{"compound": "sperrylite (PtAs2)", "experiment": "Debye temperature = 325 K (approximate)", "method": "optB86b-vdW", "longitudinal sound speed [km s⁻¹]": 4.98, "transverse sound velocity [km s⁻¹]": 2.89, "Debye temperature T_D [K]": 360}
{"compound": "Nb3Au", "space_group": "Pm-3n", "experiment": "Debye temperature = 253 K (by calorimetry)", "method": "PBEsol", "longitudinal sound speed [km s⁻¹]": 5.08, "transverse sound velocity [km s⁻¹]": 2.47, "Debye temperature T_D [K]": 311}
{"compound": "glassy SiO2-B2O3-K2O (molar ratio 66.7:16.7:16.7)", "method": "r2SCAN+rVV10", "remark": "a learned potential made the glass", "longitudinal speed of sound [km s⁻¹]": 4.22, "transverse sound velocity [km s⁻¹]": 2.45}
{"compound": "glassy Si0.83B0.17O0.59N0.88", "method": "r2SCAN+rVV10", "remark": "a learned potential made the glass; the cells have voids", "longitudinal speed of sound [km s⁻¹]": 8.67, "transverse sound velocity [km s⁻¹]": 5.01}
{"compound": "face-centered cubic Au", "experiment": "longitudinal speed of sound = 3.24 km/s (approximate), transverse speed of sound = 1.2 km/s (polycrystal, 295 K), Debye temperature = 170 K (fcc, 298 K)", "method": "revPBE", "longitudinal sound speed [km s⁻¹]": 2.89, "transverse sound velocity [km s⁻¹]": 0.968, "Debye temperature T_D [K]": 123}
{"compound": "filled skutterudite LaFe4Sb12", "experiment": "longitudinal speed of sound = 4.6 km/s (skutterudite, 298 K, 99% dense), transverse speed of sound = 2.71 km/s (skutterudite, 298 K, 99% dense), Debye temperature = 305 K", "method": "BLYP", "longitudinal sound speed [km s⁻¹]": 4.27, "transverse sound velocity [km s⁻¹]": 2.57, "Debye temperature T_D [K]": 290}
{"compound": "AlB2-type CrB2", "space_group": "P6/mmm", "experiment": "Debye temperature = 690 K (calorimetric, low temperature, acoustic modes only convention, low-temperature heat capacity)", "method": "optB88-vdW", "longitudinal sound speed [km s⁻¹]": 9.67, "transverse sound velocity [km s⁻¹]": 5.88, "Debye temperature T_D [K]": 970}